- ThPd2Si2 [No. 139]: r2SCAN elastic stiffness C11 230 GPa, elastic stiffness C12 95.5 GPa, elastic stiffness C13 127 GPa, elastic stiffness C33 239 GPa, elastic stiffness C44 84.9 GPa, elastic stiffness C66 63.2 GPa
- Cs2NaVSe4 [No. 11]: HSE06 computed bandgap energy 2.11 eV
- MoFe5Pt6 [No. 71]: r2SCAN plasma energy 4.13 eV, rms band velocity at the Fermi level 4.12 ×10⁵ m/s, λ × ρ_0 12.9 ×10⁻¹⁶ Ω m², smallest principal plasma frequency 3.69 eV, maximum Drude plasma frequency 4.54 eV, ρ × λ (best axis) 10.2 ×10⁻¹⁶ Ω m²
- Ba2MnTeO6 [No. 225]: PBEsol mean atomic volume 13.6 Å3/atom; vs measured: volume = 13.84 Å³/atom (100 K, diffraction)
- BiAl2SbO8 [Cmmm]: r2SCAN a-axis hole effective mass 1.1 m_0, effective mass of holes in the b direction 1.6 m_0, m_h* along c 1.9 m_0
- Cu2MgP2S6 [R3]: HSE06+D3 net spin moment 0.00 μB per atom
- Cr4Mn2CAs [No. 164]: HSE06 computed bandgap energy 0.00 eV
- BaPd2Ge [R-3m]: PBEsol lowest zone-center optical phonon frequency (negative if imaginary) 54.03 cm⁻¹, basal-plane resistivity due to electron-phonon scattering at room temperature 13.11 uOhm cm, 300 K lattice-scattering resistivity along c 169.3 uOhm cm, λ 0.517, electronic MFP λ_e (T = 300 K) 6.120 nm
- tetragonal Pt2Si: r2SCAN mean phonon frequency ⟨ω⟩ for Pt atoms 124 cm⁻¹, mean phonon frequency ⟨ω⟩ for Si atoms 323 cm⁻¹
- LaPdP [No. 194], conduction electrons: r²SCAN with spin–orbit coupling (remark: The undoped crystal's own electrons and holes change the coefficient by 10 μV/K or more up to 10²¹ per cm³ at 300 K, up to 10²¹ at 600 K and up to 10²¹ at 900 K, and the second set's often at heavier doping and lower temperature too. Those values hang on the overlap, and on giving electrons and holes the same relaxation time. r2SCAN can close a real gap. HSE06 gives these bands no gap) max. power factor/τ (T = 600 K) 3.3 ×10¹⁰ W/(m K² s), max. power factor/τ (T = 900 K) 5.9 ×10¹⁰ W/(m K² s)
- Ga2SbP2As [Pmm2]: PET-MAD-S 1.6 (machine-learned potential) lowest zone-center optical phonon frequency (negative if imaginary) -77.32 cm⁻¹
- DyRu2Ge2 [No. 139]: r2SCAN product of resistivity and electron mean free path along the least favourable axis 19.2 ×10⁻¹⁶ Ω m²
- amorphous Hf0.75Sr0.19Al0.06O1.124N0.437: r²SCAN+rVV10 (remark: a learned potential made the glass) minimum thermal conductivity κ_min at room temperature from the Cahill model 0.83 W/(m K), κ_min (Cahill-Pohl, high-T limit) 0.91 W/(m K), v_L 4.61 km/s, shear sound velocity 2.41 km/s
- GeO [No. 31]: r²SCAN with spin–orbit coupling ratio of electrical conductivity to relaxation time at 600 K without doping 4.7e-05 ×10¹⁸ per Ω m s, ratio of electrical conductivity to relaxation time at 900 K without doping 0.0051 ×10¹⁸ per Ω m s
- Tl2MnCl2F2 [I4/mmm]: r²SCAN+U+rVV10 m_h (∥ ab) 0.58 m_0, m_h* along c 4.6 m_0
- PtSSe [No. 186]: r²SCAN+rVV10 directionally averaged hole effective mass (harmonic mean) 1.123 m_0, G_VRH 28.29 GPa, E_VRH 71.14 GPa, elastic constant C11 168.2 GPa, elastic constant C12 60.18 GPa
- AgSn4(PO4)6 [No. 2], for T = 300 K: r2SCAN isochoric volumetric heat capacity 2.06 MJ/(m³ K)
- C16H24CoKO10 [No. 146]: r²SCAN+rVV10 K 3p orbital occupancy per atom 6.0, occupied K 3p band center relative to the valence band maximum -12.22 eV, Co 3d orbital occupancy per atom 7.8, occupied Co 3d band center relative to the valence band maximum -1.52 eV, H 1s orbital occupancy per atom 0.7, occupied H 1s band center relative to the valence band maximum -5.64 eV
- Mn2PdTe4 [C2/m]: r2SCAN mean atomic volume 24.6 Å3/atom
- Tl3La2CeS6 [No. 12]: r²SCAN+rVV10 μ_0M 0.034 T
- Ba3Sr3O2S4 [No. 8]: r²SCAN+D3(BJ) mean atomic volume 26.0 Å3/atom
- Ca4TiO5 [P1]: r²SCAN+U mean atomic volume 13.2 Å3/atom
- SnSe(010) (Cmcm)/CuSbS2(001) heterojunction: r²SCAN+rVV10 with HSE06 band edges valence band offset of SnSe with respect to CuSbS2 0.45 eV, conduction band offset of SnSe with respect to CuSbS2 -0.70 eV
- Ba5As2 [No. 15]: r²SCAN+rVV10 Ba–As nearest-neighbor distance 3.29 angstrom
- La2AgCu [P4/mmm], (110) surface, 13.1 Å film: r²SCAN+SOC surface energy γ 0.84 J/m^2
- CsTaN2 [No. 227], in the unit cell of CsVN2: HSE06 computed bandgap energy 3.88 eV
- CuScW2O8 [No. 13], element: O: r2SCAN surface oxygen vacancy formation energy 4.35 eV
- Zr5Pb3P [No. 193]: r2SCAN incompressibility 109 GPa
- K2GeBr6 [No. 87]: HSE06+BSE lowest direct exciton binding energy 1.047 eV
- Ta2Pd3Se8 [No. 55], point defect Pd_{Ta}: r²SCAN with HSE06 band edges (+1/0) level relative to the valence band maximum 0.53 eV, (+1/0) level's depth below the conduction band minimum 0.71 eV, (0/−1) level relative to the valence band maximum 0.79 eV, (0/−1) level's depth below the conduction band minimum 0.45 eV
- Li2ZrF6(10-10)/trigonal SiO2(01-11) junction: r²SCAN+rVV10 work of interfacial separation 0.437 J/m^2, shortest interfacial contact distance 1.61 angstrom, interface dipole -0.243 eV
- Ba2AuIn3 [No. 8], at 2 gigapascals: r2SCAN mean atomic volume 29.7 Å3/atom